{"compound": "cesium potassium manganese bromide (Cs3K3MnBr8)", "space_group": "R-3m", "method": "r2SCAN+U+rVV10", "shortest Mn–Br distance [angstrom]": 2.75, "shortest K–Br distance [angstrom]": 3.23, "shortest Cs–Br distance [angstrom]": 3.53}
{"compound": "half-Heusler TaCoSn", "system": "(110) surface, terminated by TaCoSn over TaCoSn, from the bulk band edges", "method": "r2SCAN", "valence band maximum below the vacuum level [eV]": 4.91}
{"compound": "DyNiSn", "space_group": "P-62m", "method": "r2SCAN", "Vzz(Sn) [×10²¹ V/m²]": 8.67, "EFG asymmetry (Sn)": 0.44}
{"compound": "BaAs2P", "space_group": "C2/m", "system": "n-type conduction", "method": "r2SCAN with spin–orbit coupling", "remark": "The undoped crystal's own electrons and holes change the coefficient by 10 μV/K or more up to 10¹⁸ per cm³ at 600 K and up to 10¹⁹ at 900 K, and the second set's often at heavier doping and lower temperature too. Those values hang on the gap, and on giving electrons and holes the same relaxation time. r2SCAN usually makes a gap too narrow. HSE06 gives these bands a gap of 0.91 eV", "thermopower at 900 K for a doping level of 1e+18 cm⁻³ [μV/K]": -248, "thermopower at 900 K for a doping level of 1e+19 cm⁻³ [μV/K]": -364, "thermopower at 900 K for a doping level of 1e+20 cm⁻³ [μV/K]": -203, "thermopower at 900 K for a doping level of 1e+21 cm⁻³ [μV/K]": -93}
{"compound": "ZrI2", "space_group": "Pmn21", "method": "HSE06", "computed smallest valence-to-conduction band separation at the same k-point [eV]": 0.75, "computed Eg^SOC [eV]": 0.65, "computed minimum direct band gap with spin-orbit coupling [eV]": 0.73, "experiment": "band gap 0.1 eV (β (WTe2 type), approximate, electrical)"}
{"compound": "Hg(OH)F", "space_group": "P212121", "system": "(001) surface, terminated by Hg over OHF, from the bulk band edges", "method": "r2SCAN", "valence band maximum below the vacuum level [eV]": 6.66}
{"compound": "ZrP2Se6", "space_group": "P42/m", "method": "HSE06", "computed smallest valence-to-conduction band separation at the same k-point [eV]": 1.91, "computed Eg^SOC [eV]": 1.71}
{"compound": "calcium cobalt nickel germanide (CaCoNiGe2)", "space_group": "I-4m2", "system": "-3% (001) biaxial strain", "method": "r2SCAN", "electronic density of states near the Fermi level (within about 0.2 eV) [states/eV per atom]": 0.447, "spin polarization P close to the Fermi level [%]": 23.81, "maximum spin magnetic moment on a single atom [Bohr magnetons]": 0.908}
{"compound": "Cm3TaO7", "space_group": "Pnma", "method": "r2SCAN", "ρ [g/cc]": 10.91, "energy relative to the most stable decomposition products [meV/atom]": -29, "cohesion energy [eV/atom]": 7.05}
{"compound": "cesium sulfide (Cs2S3)", "space_group": "Cmc21", "method": "r2SCAN+rVV10", "E_hull [meV/atom]": 0.0, "cohesion energy [eV/atom]": 3.18, "ρ [g/cc]": 3.60, "experiment": "density 3.47 g/cm³"}
{"compound": "YMnTe3", "space_group": "P21/m", "method": "r2SCAN+rVV10", "average on-site harmonic force constant for yttrium [N/m]": 81, "average on-site harmonic force constant for manganese [N/m]": 75, "average on-site harmonic force constant for tellurium [N/m]": 75}
{"compound": "In3AlSb2As2", "space_group": "C2", "method": "HSE06", "lowest optical-branch frequency at the BZ center (negative for an imaginary mode) [1/cm]": 53.57}
{"compound": "MgCdGe2As4", "space_group": "I-4", "system": "holes", "method": "r2SCAN with spin–orbit coupling", "remark": "The undoped crystal's own electrons and holes change the coefficient by 10 μV/K or more up to 10¹⁸ per cm³ at 900 K, and the second set's often at heavier doping and lower temperature too. Those values hang on the gap, and on giving electrons and holes the same relaxation time. r2SCAN usually makes a gap too narrow. HSE06 gives these bands a gap of 1.10 eV", "(S²σ/τ)_max at T = 300 K [×10¹⁰ W/(m K² s)]": 8.4, "(S²σ/τ)_max at T = 600 K [×10¹⁰ W/(m K² s)]": 29, "(S²σ/τ)_max at T = 900 K [×10¹⁰ W/(m K² s)]": 51}
{"compound": "MgS2O6·6H2O", "space_group": "P-1", "method": "r2SCAN+rVV10", "hole eff. mass (4° from c) [m_e]": 2.4, "hole mass 6° off the (010) normal [m_e]": 32, "m* of holes at 3° from the normal to (100) [m_e]": 42}
{"compound": "LiSrBiS3", "space_group": "P21/m", "method": "r2SCAN", "V/N [Å^3/atom]": 24.2}
{"compound": "cesium aluminum chloride (CsAlCl4)", "space_group": "Pnma", "system": "n-type conduction", "method": "HSE06 with spin–orbit coupling", "thermopower at 600 K for a doping level of 1e+18 cm⁻³ [μV/K]": -472, "thermopower at 600 K for a doping level of 1e+19 cm⁻³ [μV/K]": -277, "thermopower at 600 K for a doping level of 1e+20 cm⁻³ [μV/K]": -110}
{"compound": "copper cobalt gallium oxide (CuCoGaO4)", "space_group": "Imma", "method": "r2SCAN+U", "remark": "may be too low, without LO-TO splitting", "ω_max [1/cm]": 670}
{"compound": "lead cadmium sulfide (PbCd3S4)", "space_group": "Pm", "method": "HSE06", "length of lattice vector a [angstrom]": 7.087, "b [angstrom]": 4.202, "cell length c [angstrom]": 7.442, "ρ [g/cc]": 5.051, "average distance from each atom to its closest neighbor [angstrom]": 2.574, "β (conventional cell) [degrees]": 93.75}
{"compound": "Ba4CaCu2V4F28", "space_group": "C2", "method": "r2SCAN+U shifted to the HSE06 gap", "refractive index (589 nm, 43° from c)": 1.55, "refractive index at 589 nm for light polarized along b": 1.66, "real part of the refractive index at 589 nm with the electric field 41° off the a axis": 1.68}
{"compound": "titanium tantalum niobium boride (Ti2Ta2NbB6)", "space_group": "Cmmm", "method": "r2SCAN", "DOS at EF [per eV per atom]": 0.18}
{"compound": "I4/mmm MoSi2(001)/C2/m In2Ge2O7(010)", "method": "r2SCAN+rVV10", "shortest interatomic distance across the interface [angstrom]": 1.73, "interfacial dipole shift [eV]": 0.26}
{"compound": "Cu-Au-Al compound CuAu6Al", "space_group": "I4/mmm", "method": "r2SCAN", "rigidity modulus [GPa]": 27.7, "tensile modulus [GPa]": 78.4, "Poisson's ratio": 0.41, "ρ [g/cc]": 16.2, "bulk modulus (K) [GPa]": 151, "universal anisotropy index (5G_V/GR + KV/KR − 6)": 0.76}
{"compound": "Sc-Pd-Au-In compound ScPdAuIn", "space_group": "F-43m", "method": "r2SCAN", "occupation n_5s per In atom": 1.2, "In 5s-band center vs. EF (occupied states) [eV]": -6.36, "occupation n_5p per In atom": 2.6, "In 5p-band center vs. EF (occupied states) [eV]": -3.25}
{"compound": "Cr-Fe-Ir compound CrFe2Ir3", "space_group": "Cmmm", "method": "r2SCAN", "Cr-projected spin moment magnitude from a calculation with spin-orbit coupling [Bohr magnetons]": 2.63, "Fe-projected spin moment magnitude from a calculation with spin-orbit coupling [Bohr magnetons]": 3.12}
{"compound": "silver copper antimonide (AgCuSb)", "space_group": "P4/nmm", "method": "HSE12", "computed bandgap [eV]": 0.00}
{"compound": "indium iridium oxide (InIr2O6)", "space_group": "P21/m", "method": "r2SCAN", "occupation n_2p per O atom": 4.8, "occupied O 2p band centre relative to the VBM [eV]": -4.40}
{"compound": "TaWNb2Si4Sb4", "space_group": "I4mm", "method": "PBEsol", "lowest optical-branch frequency at the BZ center (negative for an imaginary mode) [1/cm]": 96.40}
{"compound": "RbSn2Br5", "space_group": "I4/mcm", "system": "electrons", "method": "r2SCAN with spin–orbit coupling", "(S²σ/τ)_max at T = 300 K [×10¹⁰ W/(m K² s)]": 7.3, "(S²σ/τ)_max at T = 600 K [×10¹⁰ W/(m K² s)]": 16, "(S²σ/τ)_max at T = 900 K [×10¹⁰ W/(m K² s)]": 29}
{"compound": "ordered WZr0.5Ti0.5N2", "space_group": "P3m1", "method": "HSEsol", "computed bandgap [eV]": 0.00}
{"compound": "lutetium manganese oxide (LuMnO3)", "space_group": "P63cm", "method": "AM05", "computed bandgap [eV]": 0.53, "experiment": "band gap 1.1 eV (single crystal, onset of optical conductivity)"}
{"compound": "nickel platinum selenide (Ni2PtSe4)", "space_group": "Fd-3m", "method": "r2SCAN", "EFG asymmetry (Se)": 0.00}
{"compound": "GdIrSi3", "space_group": "I4mm", "method": "r2SCAN", "DOS at EF [per eV per atom]": 0.27}